Calculated properties

lutetium fluoride [Pm-3m], under uniaxial strain of -1.2% in the [001] direction by WC → calculated band-gap energy 6.63 eV
Ga4Te3 [Pnnm] by HSE06 → calculated band-gap energy 0.60 eV
SrGaC [C2/m] by r2SCAN → calculated band-gap energy 0.00 eV
C18H14N4O2S [P-1] by HSE06 → calculated band-gap energy 2.27 eV
K3Na(SeO3)2 [P-3m1] by HSE06 → calculated band-gap energy 5.55 eV
PbTi3O7 [P21/m] by an optimally tuned hybrid with spin-orbit coupling → calculated band-gap energy 3.48 eV
barylite-1O (BaBe2Si2O7) by HSE06 → calculated band-gap energy 7.74 eV
Na3Pb2PaTe6 [C2/m] by HSE06 → calculated band-gap energy 1.78 eV
YZrC2 [P4/mmm], in the YZrN2 lattice by HSE06 → calculated band-gap energy 0.00 eV
Sc2GeTe [P63/mmc], under uniaxial strain of +2.4% in the [11-20] direction by HSE06 → calculated band-gap energy 0.00 eV
Ba5P8 [C2/m] by r²SCAN+rVV10 → calculated band-gap energy 1.05 eV
YN [P63/mmc], +3% shear strain between [1-100] and [11-20] by DD-r²SCANH → calculated band-gap energy 1.95 eV [expt.: unstrained YN (Fm-3m): band gap = 1.5 eV]
CaCd3Al [I4mm], P = 2 GPa by HSE06 → calculated band-gap energy 0.00 eV
kesterite-type Cu2NiGeS4 by HSE06 → calculated band-gap energy 0.00 eV [expt.: Cu2NiGeS4 (I-4): band gap = 1.8 eV (film)]
MnP-type iridium monosilicide [Pnma] by PBE0 → calculated band-gap energy 0.00 eV
Li2CaSiS4 [I-42m] by HSE06 → calculated band-gap energy 3.70 eV
Sr2YScS4 [P2/m] by HSE06 → calculated band-gap energy 0.00 eV
Li3Rh2US6 [C2/m] by HSE06 → calculated band-gap energy 0.40 eV
Zr4Ru2NiGa [R-3m], [0001] axis strained by +1.6%, remaining dimensions unchanged by PBEsol → calculated band-gap energy 0.00 eV
HgPbS [P3m1], on the lattice of HgSnS by r2SCAN (remark: doubtful: so small a gap may close between the k-points) → calculated band-gap energy 0.04 eV
BiMnSnO6 [Pc] by HSE06 → calculated band-gap energy 0.99 eV
double half-Heusler Ti2FeNiSb2 by r2SCAN → calculated band-gap energy 0.76 eV
Li3LuP2 [P-3m1] by HSE06 → calculated band-gap energy 0.80 eV
Ir3Zn2Si [Cmmm] by r2SCAN → calculated band-gap energy 0.00 eV
Y6Ru8BiSb [P2/m] by MS-B86bl → calculated band-gap energy 0.00 eV
K3Ta2AsS11 [Cc] by r²SCAN0 → calculated band-gap energy 3.70 eV [expt.: optical gap = 2.21 eV (powder, electronic absorption spectroscopy)]
lithium dihydrogen phosphate [Pna21] by HSE06 → calculated band-gap energy 7.62 eV
Sc5Ag4Li [P4/mmm] by r²SCAN+D3(BJ) → calculated band-gap energy 0.00 eV
SnGeSe4 [C2] by DD-r²SCANH → calculated band-gap energy 2.43 eV
AgLuTe2 [R-3m] by HSE06 → calculated band-gap energy 1.49 eV
Pt2AgIn2 [P4/mbm] by r2SCAN → calculated band-gap energy 0.00 eV
TiRhCoTl [I-4m2], in the TiRhCoCd lattice by revTPSS → calculated band-gap energy 0.00 eV